{"formula": "BaSeO4", "sg": "Pnma", "xc": "the RPA on formation and cohesion (on r2SCAN's orbitals)", "energy of formation from the elements within the RPA [eV/atom]": -1.95, "RPA cohesive energy [eV/atom]": 4.28, "measured": "formation enthalpy -1144 kJ/mol (298.15 K, calorimetry of Selivanova et al.)"}